{"formula": "YB3O6", "sg": "Ibam", "xc": "r²SCAN", "Fröhlich polaron constant α of conduction electrons": 2.98, "polaron binding energy for electrons [meV]": 244, "polaron mass for electrons [mₑ]": 2.0, "Fröhlich α (holes)": 5.03, "h⁺ polaron binding energy [meV]": 421, "average LO phonon energy [meV]": 79}
{"formula": "Pd2SbTe3", "sg": "P-3m1", "xc": "r²SCAN", "Pd–Te nearest-neighbor distance [Å]": 2.68, "Pd–Sb nearest-neighbor distance [Å]": 2.76}
{"formula": "Al2Ga2Se3STe2", "sg": "Cm", "case": "periodic 1/1 multilayer", "xc": "r²SCAN", "formation energy [eV per atom]": -0.8}
{"formula": "TiMn6Al5", "sg": "Immm", "xc": "r²SCAN", "d ln M/d ln V": 0.97, "inverse volume compressibility [GPa]": 92.0}
{"formula": "W on top of diamond(111)", "xc": "r²SCAN with HSE06 band edges", "remark": "this method failed its lab check", "φBn [eV]": 4.37, "φBp [eV]": 0.93}
{"formula": "V2Fe3Ge2", "sg": "R3m", "case": "(01-15) slab, top layer Ge, then Fe and V, from the bulk band edges", "xc": "r²SCAN", "surface electron affinity [eV]": 4.4}
{"formula": "PtCu2Be9", "sg": "P-4m2", "xc": "r²SCAN", "shear modulus [GPa]": 142, "Young modulus [GPa]": 327}
{"formula": "molybdenum dinitride (MoN2)", "sg": "P63/mmc", "xc": "HSE06+SOC", "undoped electrical conductivity over relaxation time along the a axis at 900 K [×10¹⁸ per Ω m s]": 0.0020, "intrinsic σ/τ along c at 900 K [×10¹⁸ per Ω m s]": 0.0010}
{"formula": "GeSi6Se12S2", "sg": "I-4", "case": "gap: HSE06, wavelength: 193, period: 100, width: 30, height: 150", "xc": "Meep, on r²SCAN with the gap of HSE06", "wire-grid extinction ratio (ER) at λ = 193 nm [dB]": 41.1, "wire grid polarizer transmission (193 nm) [%]": 26}
{"formula": "AuBiAs2", "sg": "C2/m", "xc": "r²SCAN", "Au 5d projected DOS at the Fermi level (states/eV per Au atom)": 0.13, "Bi 6s projected DOS at the Fermi level (states/eV per Bi atom)": 0.023, "Bi 6p projected DOS at the Fermi level (states/eV per Bi atom)": 0.55, "As 4s projected DOS at the Fermi level (states/eV per As atom)": 0.038, "As 4p projected DOS at the Fermi level (states/eV per As atom)": 0.16}
{"formula": "Na2Li2Sr2CaSi2N6", "sg": "Cm", "xc": "PBEsol ΔSCF, scaled to measurement", "estimated E_abs (Ce³⁺, lowest 4f→5d) [eV]": 1.76}
{"formula": "Cs3AlGa2Bi3H3", "sg": "R3", "xc": "HSE", "directionally averaged hole effective mass (harmonic mean) [mₑ]": 0.080, "ΔH_mix relative to CsGaBiH (P3m1) and CsAlBiH (P3m1) [meV per atom]": 1.316}
{"formula": "PtNi", "sg": "R-3m", "xc": "EAM (force field)", "atomic volume [Å3/atom]": 13}
{"formula": "iron trigallide (FeGa3)", "sg": "P42/mnm", "lab value": "volume 16.07 Å³/atom (diffraction)", "xc": "PBE+D3", "atomic volume [Å3/atom]": 16}
{"formula": "YAg3Al", "sg": "P21/m", "xc": "r²SCAN", "abs. cross section per particle volume (small sphere in water, 400–700 nm) [μm²/μm³]": 23, "abs. cross section per particle volume (small sphere in water, 700–1350 nm) [μm²/μm³]": 4.3}
{"formula": "BaGa2Se4", "sg": "Cccm", "xc": "a calculation of Ce³⁺'s light (r²SCAN+U ΔSCF and a learned potential's force constants)", "width of each of the two Ce³⁺ emission bands at 300 K [meV]": 129}
{"formula": "InGa2P2Sb", "sg": "Cm", "xc": "GGA-PBEsol", "lowest optical phonon frequency at Γ (imaginary shown as negative) [cm-1]": 59.66, "average lattice thermal conductivity at 300 K [W/m·K]": 20.36, "isotopically pure lattice thermal conductivity κ_pure at 300 K, averaged over x, y and z [W/m·K]": 20.78}
{"formula": "Nb6PtAg", "sg": "Pm-3", "xc": "mBEEF", "atomic volume [Å3/atom]": 17}
{"formula": "Ni13Pt2", "sg": "P-1", "xc": "r²SCAN", "minimum Ni–Ni interatomic distance [Å]": 2.42, "Ni–Pt nearest-neighbor distance [Å]": 2.48}
{"formula": "Zr4VCrN6", "sg": "C2/m", "xc": "MACE-MPA-0 (machine-learned potential)", "remark": "without LO-TO splitting", "highest Γ-point phonon frequency [cm-1]": 866}
{"formula": "Y3Ni7B2", "sg": "P63/mmc", "xc": "r²SCAN", "shear modulus [GPa]": 72.9, "Young modulus [GPa]": 188, "Poisson's ratio σ": 0.29, "mass density [g/cm3]": 7.38, "inverse volume compressibility [GPa]": 147, "universal elastic anisotropy index": 0.04}
{"formula": "Cr2AsTe6", "sg": "P-31m", "xc": "r²SCAN+SOC", "MAE per unit volume [MJ/m³]": 2.14, "anisotropy energy E_ani [meV per magnetic atom]": 1.6}
{"formula": "SrPtGe", "sg": "I41md", "xc": "r²SCAN", "wavelength of the dip in reflectivity [nm]": 570, "reflectance at the local minimum of the reflection spectrum [%]": 43}
{"formula": "thortveitite-type indium digermanate", "xc": "TASK", "calculated energy difference ΔEg between the smallest direct and fundamental band gaps in TASK [eV]": 0.00}